Simulation summary

When CoIr3 (P-6m2) is calculated with r²SCAN, the V/N is 13.6 Å³ per atom. We ran r²SCAN+SOC on Ba2GaO4 (I4/mmm) and found that its V/N is 15.3 Å³ per atom. When Ru2PdPtO8 (Immm) is calculated with GGA-PBEsol, the V/N is 10.5 Å³ per atom. We ran SevenNet-l3i5 (machine-learned potential) on Ti6CSe2 (C2/m) and found that its V/N is 15.4 Å³ per atom. We ran r²SCAN+U on Cu2NiSiO5 (C2/m) and found that its V/N is 11.2 Å³ per atom. When YFeGe2 (R-3m) is calculated with MACE-MPA-0 (machine-learned potential) (remark: not the ground state), the V/N is 17.9 Å³ per atom. When Y3Pt4As4 (Immm) is calculated with PET-OMat-S (machine-learned potential), the V/N is 20.0 Å³ per atom. We ran r²SCAN on Ni2Pd6Au3ZnAl6 (Cm) and found that its V/N is 14.3 Å³ per atom. We ran r²SCAN on HfPd2Zn (Fm-3m) and found that its V/N is 16.0 Å³ per atom. When AgSbS2 (silver antimony disulfide) (P4_122) is calculated with r²SCAN, the V/N is 22.4 Å³ per atom. Experimentally, AgSbS2 (C2/c) has a volume of 23.17 Å³/atom (diffraction). We ran r²SCAN on Au2PbGa2 (P63/mmc) and found that its V/N is 21.6 Å³ per atom. When HfNbMo2N4 (P3m1) is calculated with GGA-PBEsol, the V/N is 10.3 Å³ per atom. When Ca2ZrIr3 (P63/mmc) is calculated with r²SCAN, the V/N is 19.4 Å³ per atom. When UCo2Ge2 (I4/mmm) is calculated with r²SCAN, the V/N is 16.0 Å³ per atom. As measured, it has a volume of 15.81 Å³/atom (diffraction). We ran r²SCAN on orthorhombic BeSiN2 (Pna21) and found that its V/N is 8.3 Å³ per atom. Experimentally, it has a volume of 8.36 Å³/atom (diffraction). We ran MACE-MPA-0 (machine-learned potential) on MgTiTa (P4/nmm) and found that its V/N is 19.6 Å³ per atom.